DFT results

formula & space group & functional & result & observed \\
\hline
double perovskite strontium yttrium niobate & - & HSEsol & computed E_g (direct) 4.98 eV & band gap 3.9 eV (powder, diffuse reflectance) \\
orthorhombic NbWPd6 intermetallic & Pmm2, No. 25 & DFT-r2SCAN & bare plasma frequency ω_pl 3.68 eV; √⟨v_F²⟩ 3.66 ×10⁵ m/s; ρλ 14.9 ×10⁻¹⁶ Ω m²; minimum plasma frequency 2.77 eV; maximum plasma energy ħω_p 4.86 eV; product of bulk resistivity and mean free path (ρ_0λ) along the optimal axis 8.44 ×10⁻¹⁶ Ω m² & - \\